Calculated properties

As measured, ZrB2 (P6/mmm) has a C33 of 436 GPa (hexagonal), a C44 of 247.5 GPa (single crystal, 300 K), a Poisson's ratio of 0.15 (hexagonal) and a Debye temperature of 585 K (calorimetric, low temperature, acoustic modes only convention, low-temperature heat capacity). DFT (PBEsol) predicts that AlB2-type zirconium diboride has an elastic stiffness c33 of 453.6 GPa, an elastic stiffness c44 of 266.2 GPa, a Poisson's ratio (Hill) of 0.134, a v$_{L}$ (polycrystal) of 9.632 km/s, a v$_{t}$ (polycrystal) of 6.262 km/s and a Θ$_{D}$ (elastic) of 946.1 K.
r2SCAN meta-GGA predicts that NiRhIr2 (space group P4mm) has a mass per unit volume of 17.13 g/cm³, an atomisation energy per atom of 6.07 eV atom⁻¹ and a DOS at the Fermi level of 1.028 per eV per atom.